Ni2La2O5 (P42/m), temperature: 600 K
functional: r2SCAN+U
third-order force as a percentage of the second-order force for classical thermal displacements: 21
% of heat-carrying phonon scattering from 4ph processes: 7
off-diagonal contribution to lattice thermal conductivity in percent: 9

Al2Mg6Sr (P4/mmm), (001) plane strained biaxially by +1.5%
functional: DFT (PBEsol)
computed band gap: 0.00 eV

BiAuNa2 (Cmcm), holes
functional: HSE06 + SOC
thermopower S with 1e+18 carriers/cm³ at 900 K: -15 μV K⁻¹
thermopower S with 1e+19 carriers/cm³ at 900 K: 160 μV K⁻¹
thermopower S with 1e+20 carriers/cm³ at 900 K: 254 μV K⁻¹
thermopower S with 1e+21 carriers/cm³ at 900 K: 113 μV K⁻¹

BaCuO2 (Cmcm), (110) surface, ending in Ba over O, from the bulk band edges
functional: HSE06 hybrid DFT
E_vac − E_CBM: 0.67 eV

Ga3Zn2Ca (P6/mmm)
functional: r2SCAN+SOC
E_f: -0.23 eV/atom

Si-wadeite (K2Si4O9)
functional: r2SCAN meta-GGA
E_f: -2.86 eV/atom
measured: K2Si4O9 (phase not stated): formation enthalpy = -4315.8 kJ/mol (298 K)

Zn2K2AsSb (P-6m2)
functional: PET-OMat-S (machine-learned potential)
minimum optical phonon frequency ω_min at the Γ point (imaginary modes negative): 39.10 cm^-1

Al in place of Si at the interface of NiSi(101) on Si(111), 1.95×10¹⁴ per cm²
functional: r2SCAN meta-GGA
remark: an idealized interface; this method failed its lab check
electron Schottky barrier height: 0.41 eV
Schottky barrier height for holes: 0.37 eV

Cr6TbGe6 (Amm2)
functional: r2SCAN meta-GGA
E_f: -0.19 eV/atom

Cu2LuLaO2Se2 (P4mm), (100) plane strained biaxially by +2%
functional: r2SCAN meta-GGA
minimum optical phonon frequency ω_min at the Γ point (imaginary modes negative): 36.73 cm^-1

Ti3Se4Te2 (P3m1), on the lattice of Hf3Se4Te2
functional: HSE06+D3(BJ)
computed band gap: 0.00 eV

SnVSb (Fmmm)
functional: r2SCAN meta-GGA
computed band gap including spin-orbit coupling: 0.00 eV

W2BiTlO8 (C2/c)
functional: r2SCAN meta-GGA
W-site V_zz: 29.0 ×10²¹ V/m²
asymmetry parameter of the electric field gradient at W: 0.76

Co5Ni4 (I4/mmm), (110) surface, ending in CoNi2 over 3 Co
functional: r2SCAN meta-GGA
E_vac − E_F: 4.59 eV

NbAu2Ag (P4/mmm)
functional: DFT (PBEsol)
remark: without LO-TO splitting
highest-frequency Γ mode without LO–TO splitting: 201 cm^-1

Ti3ZnLa2O10 (I-4m2)
functional: r2SCAN meta-GGA
Kurtz–Perry effective second-harmonic generation coefficient d_KP: 0.33 pm/V
maximum SHG coefficient d for parallel pump and harmonic polarizations: 0.46 pm/V
Miller's ratio: 0.004 pm/V

Fe2KS3 (Cmcm)
functional: r2SCAN meta-GGA
bandgap pressure coefficient α_P: -57.0 meV/GPa
computed hydrostatic deformation potential of the gap (dE_g/dlnV): 1.07 eV
computed slope of the minimum direct gap vs. ln(V/V_0): 0.85 eV
logarithmic volume derivative of the magnetic moment: 0.21
bulk modulus (K): 18.8 GPa

C6H12FeN8O8 (P-1)
functional: r2SCAN+rVV10
E_f: -0.36 eV/atom

InAg6MgBa2 (C2/m)
functional: r2SCAN meta-GGA
volume-specific absorption cross-section σ_abs/V of a small sphere in H₂O (400–700 nm): 40 μm²/μm³
volume-specific absorption cross-section σ_abs/V of a small sphere in H₂O (700–1350 nm): 4.6 μm²/μm³

URhRbS3 (Cmcm)
functional: r2SCAN meta-GGA
net magnetization: 0.00 μB per atom

GaZnPt (P4/nmm)
functional: r2SCAN meta-GGA
volume-specific absorption cross-section σ_abs/V of a small sphere in H₂O (400–700 nm): 26 μm²/μm³
volume-specific absorption cross-section σ_abs/V of a small sphere in H₂O (700–1350 nm): 2.2 μm²/μm³

Cs2KBaPb2PoC2O6F3 (P3m1)
functional: r2SCAN meta-GGA
D_calc: 5.25 g cm⁻³
cohesive energy E_c: 4.68 eV/atom

CdZr3 (Pm-3m)
functional: HSE06 hybrid DFT
computed band gap: 0.00 eV

γ-TeO2
functional: r2SCAN meta-GGA
volume: 15.8 Å³/atom
measured: volume = 15.23 Å³/atom (diffraction)

SnZnAgSc (Pmmm)
functional: HSE06 hybrid DFT
remark: without LO-TO splitting
highest-frequency Γ mode without LO–TO splitting: 238 cm^-1

Sc2Ba3O6 (I4/mmm), holes
functional: HSE06 + SOC
thermopower S with 1e+18 carriers/cm³ at 600 K: 688 μV K⁻¹
thermopower S with 1e+19 carriers/cm³ at 600 K: 490 μV K⁻¹
thermopower S with 1e+20 carriers/cm³ at 600 K: 297 μV K⁻¹
thermopower S with 1e+21 carriers/cm³ at 600 K: 135 μV K⁻¹

Pb2Sn3Si3 (Amm2)
functional: HSE06 hybrid DFT
remark: doubtful: the cell and its end members may not have kept one structure
ΔE_mix vs. Amm2 Sn5Si3 and Amm2 Pb5Si3: 16.95 meV per atom

SrZn2As2(0001)/cubic CdS(111)A interface
functional: r2SCAN+rVV10 with HSE06 band edges
VBM of SrZn2As2 relative to CdS: 1.77 eV
CBM of SrZn2As2 relative to CdS: 0.749 eV

GaCuCoV (F-43m)
functional: r2SCAN meta-GGA
distance between the nearest cobalt and gallium atoms: 2.50 Å
distance between the nearest vanadium and cobalt atoms: 2.50 Å
distance between the nearest vanadium and copper atoms: 2.50 Å

Ba3CdNb2O9 (P-3m1)
functional: r2SCAN meta-GGA
modulus of elasticity in shear: 71 GPa
Young's modulus: 182 GPa

B2 AlCo (Pm-3m)
functional: r2SCAN meta-GGA
site magnetic moment (max.): 0.59 μ_B
saturation magnetization: 0.00 T
Fermi-level spin polarization magnitude: 0.00 %
energy by which FM order is favored over the best competing order: -21 meV per magnetic atom

CrF2 (P21/c)
functional: DFT (PBEsol)
local spin moment on Cr: 3.00 μ_B
measured: ordered moment = 3.96 μB (for Cr, 4.2 K)